Computed values

LaTcO4Cl (space group C2/m)
functional: r2SCAN meta-GGA
number of electrons in occupied 2p states per O atom: 4.7
mean energy of the filled oxygen 2p states measured from the valence band edge: -4.44 eV
number of electrons in occupied 3p states per Cl atom: 5.4
mean energy of the filled chlorine 3p states measured from the valence band edge: -2.47 eV

BaCd4Pt2 (space group P4_2/mnm, no. 136)
functional: r2SCAN meta-GGA
calculated band-gap energy: 0.00 eV

BiSb3Sn4 (space group Pm-3m, no. 221)
functional: r2SCAN+rVV10
zz component of the Bi electric-field-gradient tensor in its principal axis system: 0.00 ×10²¹ V/m²
zz component of the Sb electric-field-gradient tensor in its principal axis system: -1.05 ×10²¹ V/m²
asymmetry parameter η of the Sb EFG tensor: 0.00
magnitude of the Sb quadrupole coupling constant: 13.7 MHz
position of the highest-frequency peak in the antimony NQR spectrum: 4.12 MHz

Ga4Pu (space group Imma, no. 74)
functional: r2SCAN meta-GGA
Fermi-level density of states: 0.47 per eV per atom

Cs2RhF6 (space group I4/mmm)
functional: r2SCAN meta-GGA
ratio of bulk modulus to shear modulus: 2.50
speed of sound (longitudinal): 2.49 km/s
shear wave velocity: 1.27 km/s
Debye velocity: 1.42 km/s
T_D: 155 K
minimum lattice thermal conductivity: 0.38 W/(m K)

silver(I) arsenate (Ag3AsO4) (space group P-43n, no. 218), biaxially strained by +2% in the (001) plane
functional: r2SCAN meta-GGA
V/N: 14.7 A^3/atom
measured: unstrained Ag3AsO4 (P-43n): volume = 14.31 Å³/atom (diffraction)

Ba2LaO6Ta (space group C2/m, no. 12), CB electrons
functional: HSE06 with spin–orbit coupling
Seebeck coefficient (1e+18 cm⁻³ doping, 900 K): -727 uV/K
Seebeck coefficient (1e+19 cm⁻³ doping, 900 K): -529 uV/K
Seebeck coefficient (1e+20 cm⁻³ doping, 900 K): -333 uV/K
Seebeck coefficient (1e+21 cm⁻³ doping, 900 K): -158 uV/K

Ca2Cu3Ge2 (space group C2/m, no. 12)
functional: r2SCAN meta-GGA
width of the hyperbolic region: 0.00 eV
average interband dielectric loss factor ε″ over the 800–2500 nm band: 26